First-principles data

PmBiPa2O8 [Pmmm] / r2SCAN meta-GGA (remark: 4f levels left out) / calculated minimum vertical gap between the valence and conduction bands: 2.31 eV / calculated SOC-corrected band gap: 2.01 eV / calculated smallest same-k valence-to-conduction gap with SOC: 2.16 eV
NbSbO4 [Pna2_1, orthorhombic], substitutional Pm on the Sb site (Pm_Sb), under the most favorable growth conditions for the defect / r²SCAN with HSE06 band edges / defect formation energy of the 0 charge state for E_F at the valence band edge: 0.74 eV
BeCd5S3Te3 [Cm, monoclinic] / r2SCAN meta-GGA / CBM effective mass: 0.15 m_0
TiSi(110) [Pnma]/Sc2S3(001) [Fddd] junction / r²SCAN+rVV10 (remark: this method failed a lab check: work of separation) / work of separation: 1.32 J/m²
Ta2YN4 [Cmcm, orthorhombic] / r2SCAN meta-GGA / atomic volume: 11.7 A^3/atom
HgMg4S5 [R3m, rhombohedral] / G0W0 with spin-orbit coupling / calculated E_g: 2.66 eV
Ir3Ni2Sr [P6/mmm, hexagonal] / r²SCAN, from the optical spectrum / Drude plasma energy ħω_p: 4.83 eV
Ag2FeF5 [Immm] / HSE06 hybrid DFT / calculated E_g: 3.41 eV
Al3GaO6 [P-1, triclinic], interstitial Al (Al_i), under the most favorable growth conditions for the defect / r²SCAN with HSE06 band edges (remark: further charges may be stable) / energy of defect formation with the Fermi level at the gap centre: 3.89 eV
Co7Zr4Si6 [Im-3m, cubic] / r2SCAN meta-GGA / stiffness matrix element C11: 317 GPa / stiffness matrix element C12: 125 GPa / stiffness matrix element C44: 150 GPa
DyTlTe2 [R-3m, rhombohedral] / HSE06 hybrid DFT / undoped Seebeck coefficient α at 600 K (scattering rate ∝ DOS): 766 μV/K / undoped Seebeck coefficient α at 900 K (scattering rate ∝ DOS): 506 μV/K
Mg2TaRh5B2 [P4/mbm] / r2SCAN meta-GGA / CIE L*: 74 / CIE 1976 a* coordinate: 1 / b* value: -2 / C*_ab: 2
Al2EuGe2 [P-3m1, trigonal] / r2SCAN meta-GGA / magnitude of C_Q(Al): 0.158 MHz / position of the highest-frequency peak in the aluminum NQR spectrum: 0.047 MHz / electric field gradient V_zz at Ge: -0.62 ×10²¹ V/m² / Ge quadrupolar asymmetry parameter η_Q: 0.00 / magnitude of C_Q(Ge): 2.96 MHz / position of the highest-frequency peak in the germanium NQR spectrum: 0.494 MHz
Gd2Ti2O7 [Cmc21] / r2SCAN meta-GGA (remark: without LO-TO splitting) / top zone-centre optical mode: 877 cm-1
Ag3Ba [Pnma, orthorhombic] / r2SCAN meta-GGA / real part of the dielectric function at 633 nm: -7.3 / imaginary part of the dielectric function at 633 nm: 15
ZrAgP2 [P4/nmm, tetragonal] / MACE-MPA-0 (machine-learned potential) / E_f: -0.62 eV per atom
Cd4MgSe2Te3 [R3m, rhombohedral], pressure: 6 GPa / DFT (PBEsol) / atomic volume: 28.3 A^3/atom
Mg2PN3(100) [Cmc2_1]/GeTe(110) [Fm-3m] junction / r²SCAN+rVV10 / work of separation: 0.63 J/m² / minimum distance across the interface d_min: 1.88 angstrom / interface dipole: -1.52 eV
LaZn2Al [Cmcm], (010) surface, ending in La over 2 Zn / r2SCAN meta-GGA / tensile surface stress τ averaged over in-plane directions: 0.6 N/m
platinum diselenide [P-3m1, trigonal] / r2SCAN meta-GGA / shear modulus μ: 19 GPa / Young modulus: 48 GPa
Gd2W2O9 [P21/c] / r2SCAN meta-GGA / maximum integrated spin magnetization within an atomic sphere: 6.87 Bohr magnetons / avg. spin splitting (VBM − 1 eV to VBM): 0.007 eV / average spin splitting in the lowest 1 eV of unoccupied states: 0.007 eV
Al(110) [Fm-3m]/K2O(111) [Fm-3m] junction / r²SCAN+rVV10 (remark: this method failed a lab check: work of separation) / work of separation: 0.419 J/m²
Ba4PtAu [P4/mmm] / r2SCAN meta-GGA / CIE L*: 72 / CIE 1976 a* coordinate: 12 / b* value: 47 / C*_ab: 48
BaCa2MnPHF4 [R3m], (11-20) surface / r2SCAN meta-GGA / E_surf: 0.61 J/m²
FeFrTe2 [Immm, orthorhombic] / r²SCAN+rVV10 / total magnetic moment per atom: 0.00 μ_B/atom
AgAuP3 [C2/m], holes / r²SCAN + SOC (remark: The undoped crystal's own electrons and holes change the coefficient by 10 μV/K or more up to 10¹⁸ per cm³ at 300 K, up to 10¹⁹ at 600 K and up to 10²⁰ at 900 K, and the second set's often at heavier doping and lower temperature too. Those values, of which some even have their sign reversed, hang on the gap, and on giving electrons and holes the same relaxation time. r2SCAN usually makes a gap too narrow. HSE06 gives these bands a gap of 0.56 eV) / Seebeck coefficient S at T = 300 K and doping concentration 1e+18 cm⁻³: 328 μV/K / Seebeck coefficient S at T = 300 K and doping concentration 1e+19 cm⁻³: 202 μV/K / Seebeck coefficient S at T = 300 K and doping concentration 1e+20 cm⁻³: 67 μV/K / Seebeck coefficient S at T = 300 K and doping concentration 1e+21 cm⁻³: 27 μV/K
Li2Ag4CaSr5 [C2/m, monoclinic] / PET-OMat-S (machine-learned potential) / lowest optical phonon frequency at Γ (imaginary shown as negative): 28.61 cm-1
L12 FeNi3 [Pm-3m, cubic], under uniaxial strain of -3% in the [110] direction, other dimensions fixed / HSE06 hybrid DFT / total magnetic moment per atom: 1.52 μ_B/atom; vs experiment: unstrained FeNi3 (Pm-3m): saturation moment per atom = 1.183 μB (magnetic induction)
PtRh [Pmmn, orthorhombic] / r2SCAN meta-GGA / plasma energy ħω_p: 7.46 eV / root-mean-square Fermi velocity: 4.36 ×10⁵ m/s / ρ_0 × λ: 4.21 ×10⁻¹⁶ Ω m² / minimum plasma energy ħω_p: 7.08 eV / Drude plasma energy (maximum over directions): 7.66 eV / ρ_0λ along the best axis: 3.94 ×10⁻¹⁶ Ω m²
InPd8Fe2 [C2/m, monoclinic] / r2SCAN meta-GGA / μ_Fe: 3.51 Bohr magnetons
Sr2P2S6 [P2_1/c, monoclinic] / r2SCAN meta-GGA / maximum phonon frequency: 625 cm-1 / maximum longitudinal phonon frequency at the Gamma point: 625 cm-1 / DOS-weighted average phonon frequency ω_av: 246 cm-1 / Debye temperature Θ_D based on the mean phonon frequency ⟨ω⟩: 472 K / maximum phonon gap: 104 cm-1 / zero-point energy: 45.8 meV atom⁻¹
Sn(100)/B-terminated AlB2(10−14) interface / r²SCAN+rVV10 / work of separation: 1.35 J/m² / adhesion work (no more than twice the surface energy of the metal): 1.19 J/m² / angle of contact: 0 deg / equilibrium interface separation d_eq: 1.85 angstrom